Task: estimate the r2SCAN with HSE06 band edges result for Fe on Ga's site in GaAl3N4 (Pmn21).
Answer: zero phonon line (hole capture at charge -1) 3.57 eV, relaxation energy (hole capture at charge -1) 0.61 eV, mean phonon energy (hole capture at charge -1) 85 meV, lower bound on the Huang Rhys factor (hole capture at charge -1) 7.2, classical barrier to nonradiative capture (hole capture at charge -1) 3.57 eV and emission peak if radiative (hole capture at charge -1) 2.96 eV

Task: estimate the r2SCAN shifted to the HSE06 gap result for Rb4Pb9 (P21/m).
Answer: calculated onset above band gap 0.18 eV, onset of direct absorption at 10 per μm 1.22 eV, direct absorption at 589 nm 48 per μm and efficiency of an ideal solar cell 0.5 μm thick by direct absorption 17.3 %

Q: What does GGA-PBEsol give for Y$_3$As$_2$Bi (#164)?
A: The formation energy is -1.36 eV per atom.

Task: estimate the r2SCAN+U result for MgMn$_2$(PO$_4$)$_2$ (#1).
Answer: effective density of valence states at 300 K 6.7e+20 per cm³, distance to the next valence band of its spin 0.51 eV and distance to the valence top of the other spin 0.03 eV

Task: estimate the r²SCAN result for YScV$_2$O$_8$ (#119).
Answer: highest polar longitudinal frequency 976 cm-1

Q: What does r2SCAN with HSE06 band edges give for a substitutional nitrogen impurity at the selenium site in Nb$_2$Pd$_3$Se$_8$ (#55) (on the 4g position, fractional coordinates 0.03, 0.84, 0)?
A: The transition level above valence band (+1/-1) is 0.36 eV and the transition level below conduction band (+1/-1) is 0.65 eV.

Q: What does r²SCAN give for IrGa$_2$Al (#63)?
A: The colour CIELAB (L*) is 74, the colour CIELAB (a*) is -2, the colour CIELAB (b*) is 0.00 and the colour CIELAB (C*) is 2.

Q: What does r²SCAN give for TiTa3Mn8 (P3m1)?
A: The bulk modulus is 106 GPa.

Q: What does HSE give for anti-Ruddlesden-Popper Ba$_4$Bi$_2$O?
A: The calculated least direct gap is 1.06 eV, the calculated band gap with spin-orbit coupling is 0.48 eV and the calculated least direct gap with spin-orbit coupling is 0.48 eV.

Task: estimate the r²SCAN result for Ag$_2$Au$_6$Sn (#12).
Answer: states at the Fermi level per eV per atom of its element (Ag 4d) 0.044, states at the Fermi level per eV per atom of its element (Au 5d) 0.061, states at the Fermi level per eV per atom of its element (Sn 5s) 0.075 and states at the Fermi level per eV per atom of its element (Sn 5p) 0.29

Q: What does the RPA on the bulk modulus (on r2SCAN's orbitals) give for BeAl$_2$O$_4$ (#227)?
A: The bulk modulus by the RPA is 235 GPa.
Experimentally, BeAl2O4 (Pnma) has a bulk modulus of 242 GPa (high-pressure X-ray diffraction).

Q: What does HSE06 + SOC give for positive charge carriers (holes) in BCl2CsO3Zn2 (#155)?
A: The highest power factor over relaxation time (300 K) is 12 ×10¹⁰ W/(m K² s), the highest power factor over relaxation time (600 K) is 18 ×10¹⁰ W/(m K² s) and the highest power factor over relaxation time (900 K) is 19 ×10¹⁰ W/(m K² s).

Task: estimate the r²SCAN result for BaPtAg (#187).
Answer: wavelength (dip in reflectance) 560 nm and reflectance (dip in reflectance) 36 %

Task: estimate the r2SCAN with HSE06 band edges result for Ca on Sr's site in SrCa5O6 (C2/m) (in the growth that favours it most) (remark: Its formation energy is below zero at every Fermi level, so either the crystal takes up this defect in bulk, or a competing phase that would limit it isn't listed).
Answer: formation energy with Fermi level in mid gap -0.17 eV

Task: estimate the r2SCAN0 result for CrCl$_3$ (#12).
Answer: spin moment of Cr 2.77 μB
As measured, CrCl3 (vacancy-ordered CdCl2 type) has an ordered moment of 3 μB (for Cr).

Q: What does r2SCAN + SOC give for electrons in Cd2GeSiAs4 (I-4) (remark: The undoped crystal's own electrons and holes change the coefficient by 10 μV/K or more up to 10¹⁸ per cm³ at 900 K, and the second set's often at heavier doping and lower temperature too. Those values hang on the gap, and on giving electrons and holes the same relaxation time. r2SCAN usually makes a gap too narrow. HSE06 gives these bands a gap of 1.01 eV)?
A: The highest power factor over relaxation time (with a coefficient of at least 100 microvolt per K, 300 K) is 0.89 ×10¹⁰ W/(m K² s) and the highest power factor over relaxation time (with a coefficient of at least 100 microvolt per K, 600 K) is 3.4 ×10¹⁰ W/(m K² s).

Task: estimate the HSE06 + SOC result for electrons in SrHfO$_3$ (#167).
Answer: highest power factor over relaxation time (300 K) 8.5 ×10¹⁰ W/(m K² s), highest power factor over relaxation time (600 K) 31 ×10¹⁰ W/(m K² s) and highest power factor over relaxation time (900 K) 62 ×10¹⁰ W/(m K² s)

Task: estimate the r2SCAN + SOC result for Ba$_2$OSe (#122).
Answer: valence spin splitting 100 meV, valence spin splitting coefficient α 0.42 eV Å and conduction spin splitting 0.00 meV

Q: What does r2SCAN+U give for CoPO$_4$ (#62) (T = 300 K)?
A: The median free path (heat carriers) is 32 nm, the median speed (heat carriers) is 3.5 km/s and the median lifetime (heat carriers) is 9.0 ps.

Task: estimate the r2SCAN+rVV10 result for Mg$_2$Ti(CN$_2$)N$_2$ (#164).
Answer: formation energy -1.18 eV per atom

Q: What does r²SCAN give for maucherite (Ni$_{11}$As$_8$)?
A: The unscreened plasma energy of free electrons is 1.90 eV, the least unscreened plasma energy over polarisations is 1.09 eV, the lowest plasmon is 20.14 eV, the plasmonic quality −ε1/ε2 at 633 nm is 0.24, the sunlight absorbed by an opaque piece is 40 % and the daylight through a 10 nm film is 27 %.

Task: estimate the r²SCAN result for Ti4VN5 (C2/m).
Answer: resistivity times mean free path along worst axis 22.4 ×10⁻¹⁶ Ω m²

Q: What does r²SCAN give for La$_2$PdCu$_4$Ge$_3$ (#115)?
A: The mean Bader basin volume (La) is 21.3 Å³, the mean Bader basin volume (Pd) is 19.6 Å³, the mean Bader basin volume (Cu) is 14.7 Å³ and the mean Bader basin volume (Ge) is 19.9 Å³.

Task: estimate the r2SCAN+D3(BJ) result for ordered Al$_{0.5}$Ga$_{0.5}$Te (#8).
Answer: lowest optical phonon at the zone centre (negative if imaginary) 42.24 cm⁻¹

Task: estimate the r²SCAN result for CaLa$_3$Au$_4$ (#139).
Answer: bulk modulus 68 GPa

Task: estimate the HSE06 + SOC result for electrons in Sr$_2$CdAs$_2$ (#36).
Answer: Seebeck coefficient at 900 K (doping 1e+18 per cm³) -394 μV/K, Seebeck coefficient at 900 K (doping 1e+19 per cm³) -209 μV/K and Seebeck coefficient at 900 K (doping 1e+20 per cm³) -96 μV/K

Q: What does r2SCAN+rVV10 give for Hg2ReF6 (P-31m)?
A: The largest spin moment within a sphere is 0.79 μB.

Q: What does GGA-PBEsol give for NbRhCu$_4$ (#216) (at 9 GPa)?
A: The density of states within about 0.2 eV of the Fermi level is 0.322 states/eV per atom.

Task: estimate the r²SCAN result for Pt$_5$Cu$_6$ (#166).
Answer: shear modulus 80 GPa and Young's modulus 214 GPa

Task: estimate the r2SCAN+rVV10 result for CuPd(110) in contact with GaPO$_4$(01$\bar{1}$2) (remark: this method failed a lab check: a work of adhesion's change between two substrates).
Answer: work of separation 0.89 J/m², work of adhesion (at most twice the metal's surface energy) 0.89 J/m² and contact angle 123 degrees

Q: What does r²SCAN give for SrLa$_6$In$_5$ (#71)?
A: The field gradient Vzz (Sr) is -0.36 ×10²¹ V/m², the field gradient's asymmetry (Sr) is 0.44, the quadrupole coupling size (Sr) is 2.62 MHz and the highest NQR line (Sr) is 0.430 MHz.

Q: What does r²SCAN give for SrLaAu$_2$ (#38)?
A: The calculated band gap with spin-orbit coupling is 0.00 eV.